Na3Co3Ge2O10 [C2/m] / r²SCAN / rigidity modulus 58 GPa / Young's modulus of elasticity 148 GPa
Rh3 Y1 [#166] / GGA-PBE / rigidity modulus 54 GPa / Young's modulus of elasticity 147 GPa
C2 Ho1 Li1 N4 [#12] / r²SCAN+rVV10 / rigidity modulus 21 GPa
PrNiGe [Pnma] / GGA-PBE / rigidity modulus 38.4 GPa / Young's modulus of elasticity 99 GPa
Be1 Mg2 Ni3 [#166] / r²SCAN / rigidity modulus 66 GPa / Young's modulus of elasticity 168 GPa
NaSiH3 [Pnma] / r²SCAN / rigidity modulus 10 GPa / Young's modulus of elasticity 24 GPa
LuAlB4 [Cmmm] / r²SCAN / rigidity modulus 161.8 GPa / Young's modulus of elasticity 377 GPa
Al1 Cr1 F6 [#74] / r²SCAN / rigidity modulus 52 GPa / Young's modulus of elasticity 126 GPa
EuNi2Ir3 [P6/mmm] / r²SCAN / rigidity modulus 93 GPa / Young's modulus of elasticity 242 GPa
full-Heusler LuPd₂Sn / r²SCAN / rigidity modulus 32 GPa / Young's modulus of elasticity 90 GPa
Gd1 Li1 Si1 [#189] / r²SCAN / rigidity modulus 47 GPa / Young's modulus of elasticity 112 GPa
C3 Mo4 W4 [#10] / r²SCAN / rigidity modulus 143.1 GPa / Young's modulus of elasticity 373 GPa
Sc2ClF5 [Amm2] / r²SCAN+rVV10 / rigidity modulus 19.5 GPa / Young's modulus of elasticity 52.2 GPa
B2 Be2 Ti2 Zr1 [#65] / r²SCAN / rigidity modulus 125 GPa / Young's modulus of elasticity 296 GPa
Sc4CSb2 [I4/mmm], no spin / r²SCAN / rigidity modulus 48 GPa / Young's modulus of elasticity 121 GPa
ordered Hg₀.₆Zn₀.₄Te [#44] / r²SCAN+rVV10 / rigidity modulus 17 GPa / Young's modulus of elasticity 46 GPa
nickel orthotellurate (Ni₃TeO₆) [#146] / r²SCAN+U / rigidity modulus 86 GPa / Young's modulus of elasticity 224 GPa
cadmium pyrovanadate (Cd₂V₂O₇) [#12] / r²SCAN+rVV10 / rigidity modulus 30 GPa / Young's modulus of elasticity 81 GPa
H1 Re2 [#164] / GGA-PBE / rigidity modulus 225 GPa / Young's modulus of elasticity 557 GPa
15R-zinc sulfide / r²SCAN / rigidity modulus 35 GPa / Young's modulus of elasticity 92 GPa; vs observed: ZnS (F-43m): Young's modulus 74 GPa (polycrystal, standard CVD); ZnS (sphalerite, F-43m): shear modulus 31.5 GPa (298 K)
Cu1 Pt2 Zn1 [#123] / r²SCAN / rigidity modulus 66 GPa / Young's modulus of elasticity 178 GPa
Ga1 La1 Pd2 [#63] / r²SCAN / rigidity modulus 26 GPa / Young's modulus of elasticity 71 GPa
lanthanum tungsten nitride (LaWN₃) [#167], without spin polarization / r²SCAN / rigidity modulus 76 GPa / Young's modulus of elasticity 206 GPa
chromium diboride (CrB₂) [#194] / r²SCAN / rigidity modulus 133 GPa / Young's modulus of elasticity 345 GPa; vs observed: CrB2 (P6/mmm): shear modulus 175 GPa (single crystal, 300 K, rectangular parallelepiped resonance), Young's modulus 540 GPa